DFT results

Crystal & Space group & System & Theory & Remark & Result & observed \\
\hline
Al3Ga2N3Sb2 & R3m & - & HSEsol & - & calculated band gap 0.00 eV & - \\
rock-salt lithium hydride & - & at a pressure of 20 GPa & GW (G0W0 from LDA) & - & calculated lowest direct band-gap energy E_dir 4.165 eV & - \\
BaMn2SbP & I4mm & - & r2SCAN & - & magnetic moment per atom 0.00 μB per atom & - \\
ScTiN2 & I41/amd & wavelength: 555, thickness: 200 & PBEsol & - & smallest eigenvalue of the plasma frequency tensor 4.77 eV; plasma frequency anisotropy ωp,mid/ωp,max along the principal axes 1; reflectivity at 555 nm 16 %; localized surface plasmon resonance quality factor −ε1/ε2 at 555 nm 0.00; CIE 1976 lightness (L*) 49; a* 13 & - \\
RbCu4HgP2 & I4/mmm & - & r2SCAN & - & magnetic moment per atom 0.00 μB per atom & - \\
Ra2PtGa & R3m & - & r2SCAN & - & E_form -0.61 eV atom⁻¹ & - \\
calcium carbide (CaC2) & Immm & - & r2SCAN+rVV10 & - & density 3.40 g cm⁻³; formation energy with respect to competing phases 324 meV atom⁻¹; E_coh 5.80 eV atom⁻¹; DOS(EF) 0.24 per eV per atom & CaC2 (C11 tetragonal, I4/mmm): density 2.22 g/cm³ \\
PdAu2Cd & P4/mmm & - & phonons alone in r2SCAN, at 300 K & - & mean free path of conduction electrons at 300 K with the r2SCAN meta-GGA 35.2 nm & - \\
Pb2DyTaO6 & C2 & - & PBEsol & - & E_form -2.43 eV atom⁻¹ & - \\
hcp Re & P63/mmc & -2.4% biaxial strain in the (0001) plane & EAM (force field) & - & wavenumber of the lowest-lying optical phonon at the Brillouin zone centre (negative if imaginary) 119.9 cm^-1 & - \\
Na2AuBi & Cmcm & temperature: 600, carriers: electrons, doping: 19 & r2SCAN & - & ion-clamped dielectric constant passed to AMSET 17.3 & - \\
B1 strontium oxide & - & (001)-plane biaxial strain: -3% & GW (G0W0 from PBE) & - & calculated band gap 4.79 eV & unstrained SrO (Fm-3m): band gap 5.8 eV \\
TaW4 & I4/m & - & r2SCAN & - & magnetic moment per atom 0.00 μB per atom & - \\
Cs3(N3)Se & P-421m & - & r2SCAN & the crystal is unstable & −ΔE_rxn for O2 uptake 3.93 eV per molecule & - \\
CsLi2(NH2)3 & Cmcm & - & r2SCAN & - & density 2.47 g cm⁻³; formation energy with respect to competing phases -1 meV atom⁻¹; E_coh 3.21 eV atom⁻¹ & - \\
TiMoRe2 & Fm-3m & - & LDA & - & absorption length at 30.4 nm (TDDFT) 9.0 nm; absorption length at 58.4 nm (TDDFT) 5.7 nm; TD-DFT reflectivity R at λ = 30.4 nm 1.75 %; TD-DFT reflectivity R at λ = 58.4 nm 35.7 % & - \\
Co9P & P4/m & - & PBE & - & density 8.65 g cm⁻³; formation energy with respect to competing phases 134 meV atom⁻¹; E_coh 4.91 eV atom⁻¹; DOS(EF) 1.27 per eV per atom & - \\
SrCd2As2 & P-3m1 & - & r2SCAN & - & mean atomic volume 25.9 Å³/atom & - \\
CaBe2As2 & P-3m1 & temperature: 300, grain: 50 & Boltzmann equation in PET-MAD, on a structure that the potential relaxed and DFT didn't & - & average κL at 300 K (MLIP, BTE) 22.76 W/m-K; BTE-calculated κ_latt in the direction of easiest heat flow at 300 K (ML interatomic potential) 27.12 W/m-K; κL along the lowest-κ direction at 300 K (MLIP, BTE) 14.03 W/m-K; lattice thermal conductivity anisotropy ratio κ_max/κ_min at 300 K (BTE, machine-learned potential) 1.93; directionally averaged lattice thermal conductivity κL of the isotopically pure crystal at 300 K from the phonon BTE with an ML potential 23.07 W/m-K; average phonon linewidth-to-frequency ratio at 300 K from the Boltzmann transport equation with a machine-learned interatomic potential 0.7 % & - \\
CaLa3Zn4Te2 & R-3m & - & r2SCAN & - & magnetic moment per atom 0.11 μB per atom & - \\
Li & Im-3m & - & r2SCAN & - & density of states within about 0.2 eV of the Fermi energy 0.438 states/eV per atom; mean Fermi velocity ⟨vF⟩ 9.297 10⁵ m/s; direction-averaged ωp 6.949 eV; direction-averaged ρλ 9.705 10⁻¹⁶ Ω m² & plasma energy 6.4 eV (by fitting optical data) \\
CuAu-ordered Ga2PAs & - & (001)-plane biaxial strain: +1.5% & PBE0@PBE & - & calculated lowest direct band-gap energy E_dir 2.346 eV & GaP0.5As0.5 (alloy, F-43m): smallest direct gap 2.04 eV (polycrystal, 1e+17 carriers per cm³, 300 K, electroreflectance) \\
LiCu3Sn3O8 & R-3m & - & r2SCAN & - & E_form -1.42 eV atom⁻¹ & - \\
LaYMn2Si2 & P4mm & - & r2SCAN & - & magnetic moment per atom 0.00 μB per atom & - \\
Li2FeScO4 & Imma & - & r2SCAN+U & - & magnetic moment per atom 0.00 μB per atom & - \\
NH4ReO4 & I41/a & - & PBE & - & mean atomic volume 12.5 Å³/atom & volume 11.18 Å³/atom (140 K, diffraction) \\
GaAlN2 & R-3m & - & PBEsol & - & a 2.924 Å; c lattice constant 14.33 Å; density 5.856 g cm⁻³; average distance from each atom to its closest neighbor 2.054 Å; smallest first-neighbour distance of nitrogen 2.040 Å; maximum first-shell N–neighbour separation r_max 2.097 Å & - \\
ruthenium diselenide (RuSe2) & Pa-3 & - & PET-OMAD-S (machine-learned potential) & - & bulk modulus B 144 GPa & - \\
L10 ZrHg & - & - & anisotropic Eliashberg theory in PBEsol & - & critical temperature within the anisotropic Migdal–Eliashberg formalism 0.8 K & - \\
Sn2CSi5 & Cmm2 & - & r2SCAN & - & a 7.616 Å; b lattice parameter 7.762 Å; c lattice constant 5.515 Å; density 3.971 g cm⁻³; average distance from each atom to its closest neighbor 2.215 Å; smallest first-neighbour distance of tin 2.298 Å & - \\
L12 Ni3Ge & - & +2.4% uniaxial deformation along [111] & PBEsol & - & mean atomic volume 11.1 Å³/atom & - \\
rutile titanium dioxide & - & - & PBE & - & orientationally averaged electronic relative permittivity εr,∞ 7.927; directionally averaged long-wavelength refractive index 2.815 & electronic permittivity 7.37 (rutile, weighted mean over directions), refractive index 2.903 (rutile, at 589 nm, higher of two principal indices) \\